Calculated properties

cubic InGa₃Sb₄ (P4̄3m) | PET-MAD-S 1.6 (machine-learned potential) | E_f: -0.22 eV per atom
fcc cobalt | RPBE | total magnetic moment per atom: 1.67 μB/atom; vs experiment: saturation moment per atom = 1.7 μB (close-packed cubic)
hexagonal WC (P-6m2) | r²SCAN | cell volume per atom: 10.4 A^3/atom; vs experiment: volume = 10.38 Å³/atom (diffraction)
tetragonal Ti₂SnH₃ (I4/mmm) | r²SCAN | average surface energy of the equilibrium crystal shape: 0.94 J m-2 | equilibrium morphology flatness: 1.6 | elongation ratio of the Wulff shape: 1 | sphericity of the Wulff shape: 0.86 | E_form (5 nm NP): -0.361 eV per atom
cubic TaWMo₂ (Fm3̄m) | r²SCAN | incompressibility: 270 GPa
tetragonal CsNbN₂ (I4̄2d) | r²SCAN (remark: without LO-TO splitting) | highest optical phonon frequency at Γ: 1040 cm-1
2H-niobium diselenide | r2SCAN+rVV10 (remark: the magnetic order is undecided) | maximum on-site magnetic moment: 0.52 μ_B | magnetization: 0.15 T | magnitude of the spin polarization at the Fermi level: 62 % | energy change from FM to the most stable non-FM ordering: 3.3 meV per magnetic atom
Tl3(BH4)Cl2 (P3m1) | vdW-DF-cx | mass density: 5.69 g/cm^3 | formation energy with respect to competing phases: 43 meV per atom
rhombohedral CsTaBr₆ (cesium hexabromotantalate(V)) (R3̄) | PBE | E_f: -1.20 eV per atom
RbBiCdF6 (P-6) | HSE06 | theoretical energy gap: 5.95 eV
NbN (niobium nitride), thin film exposing the (101̄0) face, thickness of about 8 Å, with substitution of the outermost Nb by Hf | PBE | avg. NN distance rNN: 2.172 Å | distance between the outermost atomic planes: 6.606 Å | distance from a substituted site to the nearest host atom in the film: 2.164 Å
InGa2AlAs4 (P-4m2), on the lattice of InGa2AlP4 | SCAN (remark: doubtful) | me*: 0.29 mₑ
hexagonal RhCuSn (P6₃/mmc) | r²SCAN | cell volume per atom: 15.2 A^3/atom
3R-MoSSe (R3m), sheet, 1 layer | rVV10 | cleavage energy Ecl: 0.48 J m-2
HfZr2TiS8, sheet | HSE06 | theoretical energy gap: 1.66 eV
rhombohedral Ra₃Pr₄O₉ (R3) | r²SCAN | mass density: 7.23 g/cm^3 | formation energy with respect to competing phases: 19 meV per atom